[HSE06] Mn₂O(BO₃) (space group P2₁/c): sizes of the largest moments within atomic spheres (Mn) = 4.18 μB
[r²SCAN] MnCr₂Se₂S₂ (space group F4̄3m), at 600 K: lattice thermal conductivity = 5.2 W/(m K), isotopically pure lattice thermal conductivity = 5.2 W/(m K), lattice thermal conductivity in 100 nm grains = 2.9 W/(m K), lattice thermal diffusivity = 2.6 mm²/s, isochoric heat capacity = 2.03 MJ/(m³ K), heat capacity weighted anharmonic linewidth percent of frequency = 1.5
[r²SCAN] GdCoSi (space group P4/nmm): nearest neighbours (Co–Si) = 2.30 Å, nearest neighbours (Gd–Si) = 2.95 Å
[PET-MAD-S 1.6 (machine-learned potential)] La₁₂Pb₃Al (space group P4/mmm) (remark: without LO-TO splitting): highest zone-center phonon = 199 cm⁻¹
[r²SCAN] Ag₃Rh(PO₄)₂ (space group C2/m): gap slope with pressure = 36.7 meV/GPa, calculated gap slope with log volume = -4.25 eV, calculated least direct gap slope with log volume = -3.40 eV, hydrostatic bulk modulus = 116 GPa
[r2SCAN+rVV10] La₄SeBr₅ (space group C2/m): field gradient Vzz (Se) = 2.73 ×10²¹ V/m², field gradient's asymmetry (Se) = 0.02
[HSE06+BSE] Mg₂SnS₄ (space group I4̄2m): binding energy of the lowest direct exciton = 0.600 eV, energy of the lowest bright exciton = 3.079 eV, refractive index at 589 nm with excitons = 2.334
[r2SCAN+rVV10] amorphous Si₀.₅₉Al₀.₄₁Ox (remark: a learned potential made the glass): electronic dielectric constant = 2.28, static dielectric constant = 4.93
[r²SCAN] HfTiCu (space group I4mm): resistivity times mean free path along worst axis = 33.2 ×10⁻¹⁶ Ω m²
[LAK] sodium metaborate (space group R3̄c): volume = 10.6 Å³ per atom; vs measured: volume 11.08 Å³/atom (diffraction)
[r2SCAN+U and HSE06] Rb₃CrF₇ (space group P4/mbm): highest polar longitudinal frequency = 685 cm-1
[r²SCAN] MnVCo6Si4 (space group C2/m): magnetic moment = 0.83 μB per atom
[HSE06] TaNbN2 (space group Pmm2), 1 + 1 superlattice: density of states within about 0.4 eV of the Fermi level = 0.088 states/eV per atom
[r2SCAN+rVV10 with HSE06 band edges] cubic PbS(100)/hexagonal MoTe₂(0001) interface: valence offset (film less substrate) = 0.55 eV
[r²SCAN] Zr₆C₃O₂ (space group C2/m), (131) surface plane: work function = 2.87 eV
[HSE06] Ca₂ZrSi₄O₁₂ (space group P2₁/m), (100) surface plane, terminated by Ca over 4 O, 4 Si, 2 O, O, O, 4 O and Ca₂Zr₂, from the bulk band edges: surface ionization energy = 9.33 eV